Calculated properties

Within r2SCAN, Ag2NiO2 [No. 12] is found to have a Drude plasma frequency of 3.40 eV, an RMS Fermi velocity of 3.98 ×10⁵ m/s, a ρ_0 × λ of 19.8 ×10⁻¹⁶ Ω m², a minimum plasma frequency of 2.20 eV, a maximum plasma frequency of 3.86 eV and a ρλ product along the best axis of 14.2 ×10⁻¹⁶ Ω m².

ScPdAu6 [No. 12] was studied in r2SCAN, where its average volume per atom equals 17.4 Å^3/atom.

Within r2SCAN+rVV10, FrAgMgS2 [No. 67] is found to have an E_hull of 0.0 meV atom⁻¹, a mass density of 5.07 g/cm³ and a formation energy with SOC of -1.181 eV per atom.

K2AuAsS4 [P21/m] was studied in r2SCAN+rVV10, where its magnetization M equals 0.00 μ_B/atom.

Within HSE06, Bi on Ba's site in Ba2Bi2O7 [Imma] (site 4a at 0 0 0) (remark: further charges may be stable) is found to have a (0/1+) CTL above the VBM of 1.42 eV and a (0/1+) CTL below the CBM of 0.01 eV.

A sheet of ordered Cd0.5Hg0.5Te [No. 14] (2 layers) was studied in LDA, where its CBM effective mass equals 0.14 m0.

FePdPtCu [No. 119] was studied in r2SCAN, where its magnitude of m_s(Fe) with SOC equals 3.44 μ_B, its magnitude of m_s(Pd) with SOC equals 0.30 μ_B, its magnitude of m_s(Pt) with SOC equals 0.36 μ_B and its total spin moment (SOC included) equals 4.01 μB per formula unit.

farringtonite (magnesium phosphate) was studied in r2SCAN shifted to the HSE06 gap, where its zero-frequency electronic refractive index equals 1.54, its electronic dielectric constant equals 2.37, its real refractive index (589 nm) equals 1.55, its static electronic birefringence equals 0.013, its birefringence Δn at 589 nm equals 0.013 and its V_d equals 86. When it is measured, the refractive index is 1.544 (farringtonite, at 589 nm, middle principal value, natural mineral).

Na3AlCr2S6 [No. 12] was studied in r2SCAN, where its average spin moment per Cr atom including induced moments equals 3 μ_B.

Within r2SCAN, Ca3AsN [Pm-3m] is found to have a Ca-site V_zz of -10.7 ×10²¹ V/m², a quadrupole asymmetry parameter for calcium of 0.00, a Ca NQCC (absolute value) of 10.6 MHz, a frequency of the uppermost Ca NQR line of 2.27 MHz, an As-site V_zz of 0.00 ×10²¹ V/m² and a N-site V_zz of 0.00 ×10²¹ V/m².

Within r2SCAN, a neutral O vacancy in Al2SiO5 [Pnnm] (site 4g at 0.1 0.6 0, O-rich) is found to have a defect formation energy without geometry optimisation of 6.89 eV and a total magnetic moment change ΔM of 0.0 μ_B.

Dy3GaS6 [No. 36] was studied in r2SCAN (remark: 4f moments left out), where its magnetization M equals 0.00 μ_B/atom.

bixbyite lanthanum oxide was studied in r2SCAN, where its average volume per atom equals 18.4 Å^3/atom. In the lab, it shows a volume of 18.62 Å³/atom (diffraction).

Within r2SCAN+rVV10, BiAs2S4 [No. 1] is found to have an energy spacing of the two uppermost valence bands of 0.26 eV.

Within r2SCAN, Ti2VIn [No. 123] is found to have a Ti–V nearest-neighbor distance of 2.71 angstrom and a Ti–In nearest-neighbor distance of 2.95 angstrom.

Within BSE on r2SCAN, NF3 (nitrogen trifluoride) [No. 160] is found to have a linear dichroism in F K-edge XAS of 2.97 Mb and an energy of the first F K-edge peak below the conduction band minimum (BSE) of 8.6 eV.